Conduction electrons in AsBO₅Pb (P3₁) was studied in HSE06+SOC, where its highest power factor over relaxation time (300 K) equals 11 ×10¹⁰ W/(m K² s), its highest power factor over relaxation time (600 K) equals 20 ×10¹⁰ W/(m K² s) and its highest power factor over relaxation time (900 K) equals 25 ×10¹⁰ W/(m K² s). hexagonal Nb₄AlC₃(0001)/hexagonal Ba₄Ta₂O₉(0001) was studied in r2SCAN+rVV10, where its shortest distance across equals 3.05 Å and its interface dipole equals 1.31 eV. Within r2SCAN+rVV10, a random alloy of Sb1.75Rh0.25Te3 (R-3m) is found to have a formation energy of -0.2 eV per atom. An O-site vacancy in O₆ScY₃ (R3̄) (site 18f at 0.03 0.21 0.4, in the growth that favours it most) was studied in r2SCAN with HSE06 band edges (remark: further charges may be stable), where its formation energy with Fermi level at valence band top (charge +2) equals -6.87 eV, its formation energy with Fermi level at valence band top (charge +1) equals -3.73 eV, its formation energy with Fermi level at valence band top (charge 0) equals 0.51 eV, its formation energy with Fermi level at valence band top (charge -1) equals 6.16 eV and its formation energy with Fermi level at valence band top (charge -2) equals 12.18 eV. Se₄Te (Cc) was studied in r2SCAN+rVV10 shifted to the HSE06 gap, where its calculated onset above band gap equals 0.08 eV, its onset of direct absorption at 10 per μm equals 1.73 eV, its direct absorption at 589 nm equals 29 per μm and its efficiency of an ideal solar cell 0.5 μm thick by direct absorption equals 30.4 %. calcium tetrafluoroborate (R3̄) was studied in r2SCAN+rVV10, where its volume equals 11 Å³ per atom. Experimentally, Ca(BF4)2 (Pbca) has a volume of 12.56 Å³/atom (diffraction). AsB₅BeLi (Cmce) was studied in r2SCAN+rVV10, where its volume equals 9 Å³ per atom. The (1 0 0) face of SiTe₄Tl₂Zn (I4̄2m) (12.5 Å film) was studied in r2SCAN+SOC (remark: doubtful: it includes the strain energy of another functional's geometry), where its surface energy equals 0.2 J/m². GeSc₆Te₅ (C2/m) was studied in DFT (r2SCAN), where its shortest distance between two atoms equals 2.654 Å. NbRuTa₆ (I4/mmm) was studied in DFT (r2SCAN), where its plasma frequency equals 5.90 eV, its rms Fermi velocity equals 5.14 ×10⁵ m/s, its resistivity times mean free path equals 7.96 ×10⁻¹⁶ Ω m², its lowest plasma frequency equals 4.46 eV, its highest plasma frequency equals 6.50 eV and its resistivity times mean free path along best axis equals 6.60 ×10⁻¹⁶ Ω m². BaRuZn2Ge (P4/mmm) was studied in DFT (r2SCAN), where its plasma frequency equals 3.26 eV, its rms Fermi velocity equals 5.85 ×10⁵ m/s, its resistivity times mean free path equals 28.9 ×10⁻¹⁶ Ω m², its lowest plasma frequency equals 3.16 eV, its highest plasma frequency equals 3.46 eV and its resistivity times mean free path along best axis equals 24.7 ×10⁻¹⁶ Ω m². Within DFT (r2SCAN), AuPd₂Rh (R3̄m) is found to have a unscreened plasma energy of free electrons of 6.22 eV, a least unscreened plasma energy over polarisations of 5.52 eV, a plasmonic quality −ε1/ε2 at 633 nm of 0.67, a sunlight absorbed by an opaque piece of 27 %, a daylight through a 10 nm film of 20 % and a width of hyperbolic range of 0.00 eV. Within DFT (r2SCAN), a defect pair of Y incorporated on the Hf sublattice and N incorporated on the O sublattice in monoclinic hafnia (remark: the host may rearrange around N_O–Y_Hf(+1)) is found to have a binding energy (positive if they attract) (N_O(+2) + Y_Hf(-1) → N_O–Y_Hf(+1)) of 0.54 eV. F₉Ga₂Tl (P321) was studied in DFT (r2SCAN), where its mean Bader basin volume (Tl) equals 15.4 Å³, its mean Bader basin volume (Ga) equals 6.4 Å³ and its mean Bader basin volume (F) equals 13.8 Å³. Within r2SCAN+U, Ag₃LiMn₂O₆ (C2/m) is found to have a mean spins with what they induce (Mn) of 3 μB. Within r2SCAN shifted to the HSE06 gap, Ba2LuNbO6 (Fm-3m) is found to have an onset of direct absorption at 10 per μm of 4.74 eV, a direct absorption at 589 nm of 0.00 per μm and an efficiency of an ideal solar cell 0.5 μm thick by direct absorption of 0.0 %. The (0 1 1) face of ordered Cs₀.₅Rb₀.₅IrTaO₆ (Imm2) was studied in DFT (r2SCAN) (remark: may be polar), where its surface energy equals 0.8 J/m². Within HSE06+D3, (C₄H₄N₂)(As₄O₆)₂ (C2/m) is found to have a calculated least direct gap of 4.31 eV, a density of 3.16 g/cm³ and an energy above competing phases of 153 meV/atom. CsFeGdO₃ (P2₁/m) was studied in r2SCAN+U, where its volume equals 19 Å³ per atom. PtTeSe on PtTe2 was studied in r2SCAN+rVV10 (remark: unreliable, as it has next to no gap), where its binding energy equals 15.7 meV/Å², its spacing equals 3.42 Å and its interface dipole equals 0.339 eV. Within rVV10, C₈H₈Br₄ (P2₁/c) (at 1 GPa) is found to have a hole mass (harmonic mean over directions) of 1.355 m_e. Within r2SCAN+rVV10, AgLi₂Sb (F4̄3m) is found to have a magnetic moment of 0.0 μB per atom. Holes in SrHI (P4/nmm) was studied in r2SCAN+SOC, where its Seebeck coefficient at 300 K (doping 1e+18 per cm³) equals 461 μV/K, its Seebeck coefficient at 300 K (doping 1e+19 per cm³) equals 267 μV/K, its Seebeck coefficient at 300 K (doping 1e+20 per cm³) equals 104 μV/K and its Seebeck coefficient at 300 K (doping 1e+21 per cm³) equals 33 μV/K. Within DFT (r2SCAN), Hf6NiSn2 (P-62m) is found to have a mean Bader basin volume (Hf) of 18.1 Å³, a mean Bader basin volume (Ni) of 20.5 Å³ and a mean Bader basin volume (Sn) of 28.4 Å³. Within PET-MAD-S 1.6 (machine-learned potential), ordered Mg₀.₂₅Cd₀.₇₅Se (P4̄3m) is found to have an energy of mixing from CdSe and MgSe in the F-43m structure of 2.108 meV/atom. Within hybrid DFT (HSE06), the (0 1 1̄) face of H₇N₂O₁₂P₃Zn₄ (P1̄) (terminated by H (out of H₂O), with O, HO (out of H₂O) and N beneath, from the bulk band edges) is found to have a surface ionization energy of 7.7 eV. ORuZr₃ (Cmcm) was studied in DFT (r2SCAN), where its shear modulus equals 73.9 GPa, its Young's modulus equals 193 GPa, its Poisson ratio equals 0.31, its density equals 7.73 g/cm³, its hydrostatic bulk modulus equals 167 GPa and its universal anisotropy index equals 0.66. Within DFT (r2SCAN), ZnMnO2 (Pna21) is found to have a calculated band gap of 0.7 eV. Pm₂Se₆Tl₃Y (C2/m) was studied in r2SCAN+rVV10, where its hole mass (normal to the ab plane) equals 0.18 m_e, its hole mass (along a) equals 0.41 m_e and its hole mass (along b) equals 0.41 m_e. Ir₂La₂Zn₃ (C2/m) was studied in DFT (r2SCAN), where its interband ε2 (3 eV) equals 14 and its interband ε2 (5 eV) equals 8.3. Within DFT (r2SCAN), lead(II) arsenite (P2₁/c) (at 600 K) is found to have a cubic forces at classical thermal displacements percent of harmonic of 23, a four phonon percent of heat carrying phonons scattering of 26 and a tunnelling percent of conductivity of 44. Within DFT (r2SCAN), Ba₈GaZn₂ (C2/m) is found to have an elastic constant (C46) of 1.2 GPa.